{"compound": "TbErAg2Se4", "space_group": "Cmm2", "system": "F on Se's site, site 4d at 0.2 0 0.72", "method": "r²SCAN with HSE06 band edges", "remark": "further charges may be stable; 4f levels left out", "charge-state transition level (+1/-1) referenced to the VBM [eV]": 1.65, "charge-state transition level (+1/-1) under the CBM [eV]": 0.17}
{"compound": "Mg1 Ni1 O6 Te2", "space_group": "C2/c", "method": "r²SCAN+U", "O 2p orbital occupancy per atom": 5.1, "occupied O 2p band center relative to the valence band maximum [eV]": -3.06}
{"compound": "Cu1 Ge1 P1 Se1", "space_group": "R3m", "system": "+1.5% biaxial (10-10) strain at constant perpendicular cell length", "method": "SevenNet-l3i5 (machine-learned potential)", "total energy per atom referenced to zero strain [meV per atom]": 4.360, "mean in-plane stress σ∥ (positive = tensile) [GPa]": 2.148}
{"compound": "Ir2Ga", "space_group": "P2/m", "system": "neutral Ir vacancy (next to 2 Ga and 10 Ir), 24-atom cell", "method": "rev-vdW-DF2", "density of states within about 0.4 eV of the Fermi energy [states/eV per atom]": 0.639}
{"compound": "carbon dioxide", "space_group": "Pa-3", "method": "r²SCAN+rVV10", "atomic volume [Å³ per atom]": 13.4, "observed": "volume = 14.82 Å³/atom (150 K, diffraction)"}
{"compound": "Ga9 Ho3 Pd2", "space_group": "Immm", "method": "r²SCAN", "C11 [GPa]": 174, "C12 [GPa]": 79.4, "C13 [GPa]": 59.8, "C22 [GPa]": 117, "C23 [GPa]": 84.0, "C33 [GPa]": 174}
{"compound": "Na3ZrV2S6", "space_group": "C2/m", "method": "r²SCAN", "Curie–Weiss temperature [K]": -24}
{"compound": "Ba1 Ca1 Cl6 In2", "space_group": "R3", "method": "r²SCAN+rVV10", "effective mass of conduction electrons within the a–b plane [mₑ]": 1.3, "effective mass of electrons along the crystallographic c axis [mₑ]": 0.73}